Computed values

## lanthanum rhodium nitride (LaRhN3) (space group Cmmm)
r²SCAN results
imaginary dielectric function ε2 (interband only) at 3 eV: 8.2
imaginary dielectric function ε2 (interband only) at 5 eV: 5.0

## strontium titanium vanadium oxide (SrTiV2O8) (space group P-3m1)
r²SCAN results
average volume of strontium atoms by Bader partitioning: 17.5 Å^3
average volume of titanium atoms by Bader partitioning: 6.8 Å^3
average volume of vanadium atoms by Bader partitioning: 7.6 Å^3
average volume of oxygen atoms by Bader partitioning: 16.5 Å^3

## intermetallic ZrPd5Au2 (space group Pbam)
r²SCAN results
Zr-site Vzz: 3.95 ×10²¹ V/m²
EFG asymmetry parameter η at the Zr site: 0.43
Zr quadrupolar coupling constant CQ (absolute value): 16.8 MHz
highest-frequency Zr NQR line: 4.87 MHz

## intermetallic Pd6AlSn2 (space group P-62m)
r²SCAN results
elastic constant C11: 216 GPa
elastic constant C12: 128 GPa
elastic constant C13: 139 GPa
elastic constant C33: 134 GPa
elastic constant C44: 62.1 GPa

## P63/mmc Tl(10-10) on Fm-3m YP(100)
r2SCAN+rVV10 results
work of interfacial separation: 0.734 J/m^2
shortest distance across the interface: 2.91 angstrom
ΔΦ (Tl relative to YP): -0.413 eV

## SrSnOTe (space group Pnma)
r2SCAN+rVV10 results
K/μ: 1.57
speed of longitudinal sound waves: 3.25 km s⁻¹
transverse wave speed cT: 1.91 km s⁻¹
average sound velocity: 2.11 km s⁻¹
ΘD: 213 K
κL,min: 0.45 W/(m K)

## strontium calcium lanthanum selenide (SrCaLa2Se4) (space group P2/m)
HSE06 results
theoretical band gap: 0.0 eV

## θ-Al2O3, Ga_Al–N_O pair
HSE06 results
remark: shallow levels aren't counted
max. stable charge state: 3 e
min. stable charge state: -1 e

## barium praseodymium cobalt sulfide (BaPr2CoS5) (space group I4/mcm)
r²SCAN results
root-mean-square displacement of barium along the c axis at 298 K: 0.109 angstrom
u_rms of Ba perpendicular to c at 298 K: 0.112 angstrom
root-mean-square displacement of praseodymium along the c axis at 298 K: 0.090 angstrom
u_rms of Pr perpendicular to c at 298 K: 0.081 angstrom
root-mean-square displacement of cobalt along the c axis at 298 K: 0.074 angstrom
u_rms of Co perpendicular to c at 298 K: 0.096 angstrom

## chromium nickel arsenide (CrNiAs) (space group P-62m)
r2SCAN+SOC results
nickel orbital moment m_orb for S ∥ c: 0.012 μB

## MgSiAsP (space group I212121), O on As's site
r2SCAN with HSE06 band edges results
0–0 transition energy for hole capture starting from charge state 0: 0.99 eV
E_rel (h⁺ capture at q = 0): 0.47 eV
average phonon energy for hole capture in charge state 0: 29 meV
lower bound on the Huang–Rhys factor S for hole capture in charge state 0: 16.0
ΔEb (classical, nonradiative hole capture, q = 0): 0.14 eV
luminescence band maximum for radiative capture of a hole by the defect with charge 0: 0.52 eV

## Hg3AsSe4Br (space group P6_3mc)
HSE06 results
theoretical min. direct gap: 2.19 eV
theoretical fundamental gap including spin–orbit effects: 1.88 eV
theoretical direct band gap with SOC: 2.06 eV
measured: optical gap 2.1 eV (taken as an indirect gap, at an unstated temperature, from a Tauc plot of absorption, on a single crystal)

## lanthanum yttrium oxide (La3YO6) (space group R-3)
G0W0 from r2SCAN results
theoretical G₀W₀ quasiparticle band gap: 6.13 eV

## intermetallic Au2SnBi (space group Pm)
r²SCAN results
Sn-site Vzz: -4.03 ×10²¹ V/m²
EFG asymmetry parameter η at the Sn site: 0.91
Bi-site Vzz: -2.82 ×10²¹ V/m²
Bi quadrupolar coupling constant CQ (absolute value): 28.8 MHz
highest-frequency Bi NQR line: 4.72 MHz

## lithium cerium nitride (Li2CeN2) (space group P-3m1)
PET-OMat-S (machine-learned potential) results
atomic volume: 12 A^3/atom

## ZnTe(110) (F-43m)/TlInTe2(110) (I4/mcm)
r2SCAN+rVV10 with HSE06 band edges results
valence band offset of ZnTe with respect to TlInTe2: -0.214 eV
conduction band offset of ZnTe with respect to TlInTe2: 0.907 eV

## C54 TiGe2 (space group Fddd), -1.5% uniaxial strain along [001], other dimensions held
PBEsol results
lowest optical phonon frequency at Γ (imaginary shown as negative): 95.65 cm^-1

## AgCu4 (space group C2/m), (001) surface, 8.2 Å film
HSE06 results
theoretical band gap: 0.0 eV

## intermetallic Mg3PtGa3 (space group C2/m)
r²SCAN results
first-neighbor distance r(Pt–Ga): 2.54 angstrom
closest Ga–Ga contact distance: 2.58 angstrom
first-neighbor distance r(Mg–Ga): 2.70 angstrom
first-neighbor distance r(Mg–Pt): 2.76 angstrom

## chalcopyrite CdSiAs2
r²SCAN results
compressive thermal stress along a per unit temperature rise in a fixed cell at 300 K: 1.3 MPa/K
compressive thermal stress along b per unit temperature rise in a fixed cell at 300 K: 1.3 MPa/K
thermal pressure coefficient along the c axis at 300 K: 0.97 MPa/K

## lutetium manganese sulfide (Lu4MnS7) (space group Cm)
r2SCAN shifted to the HSE06 gap results
theoretical excess of the optical onset over the energy gap: 0.82 eV
photon energy hν at the 10 per micron onset of direct absorption: 3.53 eV
α_dir(589 nm): 0.018 per μm
ideal PCE at 0.5 μm absorber thickness (direct transitions only): 9.9 %

## SrB4S7 (space group Pmn2_1)
r²SCAN results
maximum squared thickness-shear coupling factor: 0.1 %
thin-film piezo coefficient e31f (max.): 0.05 C m⁻²
largest piezoelectric energy harvesting (PEH) figure of merit: 0.02 GPa

## Ga2SiS5 (space group R-3m)
r2SCAN+rVV10 results
formation energy per atom: -0.6 eV atom⁻¹

## intermetallic LiNiGa (space group P6_3/mmc)
r²SCAN results
CIE 1976 lightness: 80
CIELAB a*: 5
b* value: 11
chroma in the CIE L*a*b* colour space: 12